DFT results

r²SCAN+U+rVV10 gives monoclinic PdMn2O6 (space group C2/m) (temp. 600 K) an intragrain lattice thermal conductivity along a for a grain size of 100 nm of 16 W/mK, a lattice contribution to the thermal conductivity along b within one grain of size 100 nm of 46 W/mK and a single-grain lattice thermal conductivity κ_l (c axis, 100 nm grain) of 13 W/mK.
r2SCAN predicts that hexagonal ZnIr (space group P-6m2) has an Ir 5d contribution to N(E_F) in states per eV per Ir atom of 0.53 and a Zn 3d contribution to N(E_F) in states per eV per Zn atom of 0.013.
GFN1-xTB (tight binding) gives orthorhombic Mo3NbS4Se4 (space group Pmm2) (remark: doubtful: it relaxed to a cell whose proportions differ from the given one's by over 8%) a density of states N(E) averaged over approximately E_F ± 0.4 eV of 0.402 states/eV per atom.
r2SCAN gives rhombohedral Ga2Fe7La3 (space group R-3m) a cell volume per atom of 17 Å³ per atom.
r2SCAN gives orthorhombic Ga2Ni3Y (space group Cmmm) a density of states N(E) averaged over approximately E_F ± 0.2 eV of 0.723 states/eV per atom, a ħω_p (directional average) of 5.284 eV and an orientationally averaged ρλ figure of merit of 9.016 10⁻¹⁶ Ω m².
DD-r²SCANH gives ZrGeO4 (space group Cmmm) (-1.5% uniaxial strain along [100]) a computed E_g^dir of 3.849 eV.
r²SCAN+D3(BJ) gives monoclinic InLaSe2 (space group P2_1) a computed E_g^dir of 0.533 eV.
PBEsol gives lakargiite (ZrCaO3) (uniaxial strain ε = +0.8% along [010]) a cell volume per atom of 13 Å³ per atom. Measurements on unstrained ZrCaO3 (Pnma) find a volume of 12.87 Å³/atom (diffraction).
r²SCAN with HSE06 band edges predicts that F on O's site in Bi2(SeO3)2(SeO4) (space group C2/c) (site 8f at 0.21 0.4 0.02) has a number of unpaired electrons (q = +1) of 0.00, a number of unpaired electrons (q = 0) of 1 and a number of unpaired electrons (q = -1) of 0.00.
r2SCAN gives orthorhombic MgTeO4 (space group Cmmm) a phonon free energy F_ph(50 K) of 77 meV per atom, a phonon free energy F_ph(100 K) of 77 meV per atom, a phonon free energy F_ph(200 K) of 70 meV per atom, a phonon free energy F_ph(298 K) of 58 meV per atom, a phonon free energy F_ph(600 K) of -15 meV per atom and a phonon free energy F_ph(1000 K) of -165 meV per atom.
r2SCAN gives rhombohedral MoTa7 (space group R-3m) a Ta 5d contribution to N(E_F) in states per eV per Ta atom of 0.92 and a Mo 4d contribution to N(E_F) in states per eV per Mo atom of 0.68.
r²SCAN+rVV10 shifted to the HSE06 gap gives triclinic NpH3CPO5 (space group P-1) an optical absorption edge at 1 μm⁻¹ (direct transitions only) of 4.18 eV, a computed energy difference ΔE (absorption onset minus band gap) of 0.50 eV, an optical absorption edge at 10 μm⁻¹ (direct transitions only) of 5.19 eV, a coefficient of direct absorption for 589 nm light of 0.00 per μm and an ideal solar cell efficiency η (thickness L = 0.5 μm, direct absorption) of 0.0 %.